* monoclinic Rb3La2BiSe6 (space group C2/m, No. 12): HSE06 calculated band gap 3.3 eV
* Zr2Nb2B3 (space group C2/m), on the lattice of Zr2Nb2C3: HSE06 calculated band gap 0.0 eV
* tetragonal MoMnAs (space group P4/nmm, No. 129): AM05 calculated band gap 0.0 eV
* cubic Rb2TaNbO6 (space group Fm-3m, No. 225): r²SCAN calculated band gap 2.1 eV
* tetragonal BaMn2Sb2 (space group I4/mmm, No. 139): r2SCAN0 calculated band gap 1.7 eV; vs experimental value: band gap = 0.41 eV (tetragonal ThCr2Si2-type, four-probe electrical resistivity)
* orthorhombic RbCuAm2S4 (space group Cmcm, No. 63): HSE06 calculated band gap 0.7 eV
* tetragonal InAl2BN4 (space group P-42m, No. 111), uniaxially strained by +1.2% along [001]: DD-PBE0 calculated band gap 3.4 eV
* Ba3Pt2InO9 (space group P63/mmc): HSE06 calculated band gap 0.0 eV
* tetragonal ordered Mg0.5Hg0.5Te (space group I-42d, No. 122), (110) facet, 9.1 Å thick: HSE06 calculated band gap 2.2 eV
* triclinic NiVF6 (space group P-1, No. 2): HSE06 calculated band gap 3.3 eV
* tetragonal ZrVGe (space group I4/mmm, No. 139): r²SCAN calculated band gap 0.0 eV
* rhombohedral BaSc2FeO6 (space group R-3, No. 148): HSE06 calculated band gap 2.9 eV
* triclinic Ca4Bi4O8IBr2Cl (space group P1, No. 1): PBEsol calculated band gap 3.1 eV
* tetragonal CaLaTe2 (space group P4/mmm, No. 123): HSE12 calculated band gap 0.0 eV
* trigonal HfTaSi2C4 (space group P3m1, No. 156): LDA calculated band gap 0.0 eV
* tetragonal Ba2SrAlO (space group P4/mmm, No. 123): r²SCAN calculated band gap 0.0 eV